First-principles data

When AuLa5Pt4 [Immm, No. 71] is calculated with r2SCAN, the La 5d partial density of states at the Fermi level per eV per La atom is 0.53, the La 4f partial density of states at the Fermi level per eV per La atom is 0.078, the Pt 5d partial density of states at the Fermi level per eV per Pt atom is 0.054 and the Au 5d partial density of states at the Fermi level per eV per Au atom is 0.025. We ran r2SCAN on Ba3Cd5 [P63/mmc] and found that its ρ(300 K) for 8 nm × 8 nm wire (r2SCAN, SOC-corrected where applicable) is 80.9 μΩ-cm, its electron Drude lifetime τ_D at T = 300 K from r2SCAN, with spin–orbit correction if any is 5.4 fs, its r2SCAN Ziman electron-phonon resistivity at 77 K, SOC-corrected where applicable is 20.73 μΩ-cm, its r2SCAN plasma energy including any spin-orbit correction is 3.22 eV, its relative increase in electron-phonon resistivity with temperature at 300 K in r²SCAN (spin-orbit correction included, if any) is 0.338 % per K and its ratio of the largest to the smallest principal resistivity is 3.57. When InSb9Sr11 [Iba2, No. 45] is calculated with r²SCAN + spin-orbit coupling, the valence-band spin-splitting energy is 0.00 meV, the conduction-band spin splitting is 6 meV and the conduction-band spin-splitting constant α is 0.10 eV Å. We ran r2SCAN on lithium lanthanum orthosilicate [P2_1/c, No. 14] and found that its E_above_hull is 22 meV per atom, its cohesive energy is 6.29 eV per atom and its mass per unit volume is 4.21 g/cm³. We ran r²SCAN+rVV10 on Pmmn Cu3Sn(100) on Cmc21 Mg2PN3(100) and found that its closest atomic contact across the interface is 2.03 Å and its potential step due to the interface dipole is 2.41 eV. We ran a dielectric-dependent hybrid + spin-orbit coupling on the LaIn0.5Sc0.5O3/LaScO3 heterojunction (substrate: SrSn0.75Ti0.25O3(001)) (remark: this method failed a lab check: barrier for electrons) and found that its conduction band discontinuity ΔE_c (positive if higher in LaScO3) is -0.409 eV. We ran TM on C2GaHf4P [P-6m2, No. 187] and found that its ΔH_f is -1.03 eV per atom. When C17H10F6N2NiOS2 [P-1, No. 2] is calculated with r²SCAN+rVV10, the E_above_hull is 311 meV per atom, the cohesive energy is 5.10 eV per atom and the mass per unit volume is 1.92 g/cm³. When Ca4InSi [C2/c] is calculated with r2SCAN, the ΔH_f is -0.45 eV per atom. We ran r2SCAN on Mn3Au [P4/mmm] and found that its ΔH_f is -0.23 eV per atom. When CaLa2TiO6 [R-3] is calculated with r2SCAN, the shortest Ti–O distance is 1.97 Å, the shortest Ca–O distance is 2.28 Å and the shortest La–O distance is 2.37 Å. When CrCuGaO4 [C222_1, No. 20] is calculated with r²SCAN+U, the EFG tensor eigenvalue V_zz for Cu is -21.5 ×10²¹ V/m², the quadrupole asymmetry parameter for copper is 0.46, the absolute value of the nuclear quadrupole coupling constant of copper is 114 MHz, the highest nuclear quadrupole resonance frequency of copper is 59.1 MHz, the EFG tensor eigenvalue V_zz for Cr is 2.69 ×10²¹ V/m² and the quadrupole asymmetry parameter for chromium is 0.30. When Ga2PdRhSr [P4/nmm, No. 129] is calculated with r2SCAN, the volume is 19.4 Å³/atom. We ran r2SCAN on TiNbMoSi [P4mm] and found that its ρλ perpendicular to the c-axis is 9.878 10⁻¹⁶ Ω m² and its c-axis resistivity–mean free path product is 12.85 10⁻¹⁶ Ω m². We ran r2SCAN on Au2Cu5Pd4 [C2/m, No. 12] and found that its reflectivity for light of wavelength 450 nm is 55 %, its reflectivity for light of wavelength 550 nm is 60 %, its reflectivity for light of wavelength 633 nm is 64 % and its reflectivity for light of wavelength 650 nm is 65 %. When ZnGaAlO4 [Imma] is calculated with r2SCAN, the average frequency weighted by the Zn partial VDOS is 199 1/cm, the average frequency weighted by the Ga partial VDOS is 248 1/cm, the average frequency weighted by the Al partial VDOS is 418 1/cm and the average frequency weighted by the O partial VDOS is 503 1/cm. We ran PET-OMat-S (machine-learned potential) on B-type gadolinium oxide (remark: without LO-TO splitting) and found that its top zone-centre optical mode is 563 1/cm. In the lab, Gd2O3 (Ia-3) shows a highest zone-centre phonon of 569 cm⁻¹ (powder, Raman). We ran r²SCAN+rVV10 on CuNaS3Ti [Pnma, No. 62] and found that its volume is 18.0 Å³/atom. When Br5CsLiSc [C2/c, No. 15] is calculated with r²SCAN+rVV10, the ΔH_f is -1.91 eV per atom. When BiMgSbSr2 [Cmc2_1, No. 36] is calculated with HSE06 + spin-orbit coupling, the undoped Seebeck coefficient α at 600 K (scattering rate ∝ DOS) is -550 uV/K and the undoped Seebeck coefficient α at 900 K (scattering rate ∝ DOS) is -393 uV/K. When SmAuBi2 [P4/nmm] is calculated with r²SCAN+rVV10, the plasma energy is 4.79 eV, the v_F,rms is 8.55 ×10⁵ m/s, the product of resistivity and mean free path is 20.6 ×10⁻¹⁶ Ω m², the plasma frequency along the direction where it is lowest is 3.51 eV, the ħω_p (max) is 5.32 eV and the ρλ along the most favorable axis is 17.8 ×10⁻¹⁶ Ω m². When Au4BaSn [C2/m, No. 12] is calculated with r2SCAN, the mean Ba Bader volume is 26.2 Å3, the mean Au Bader volume is 24.0 Å3 and the mean Sn Bader volume is 22.6 Å3. We ran r²SCAN+rVV10 on CsS6Sn4Tl3(110) surface [P-1, No. 2] and found that its γ_surf is 0.27 J/m2. When Bi2Pd8Se [C2/m, No. 12] is calculated with r2SCAN, the EFG tensor eigenvalue V_zz for Bi is -14.8 ×10²¹ V/m², the quadrupole asymmetry parameter for bismuth is 0.36, the absolute value of the nuclear quadrupole coupling constant of bismuth is 151 MHz, the highest nuclear quadrupole resonance frequency of bismuth is 24.8 MHz, the EFG tensor eigenvalue V_zz for Se is -4.41 ×10²¹ V/m² and the quadrupole asymmetry parameter for selenium is 0.54.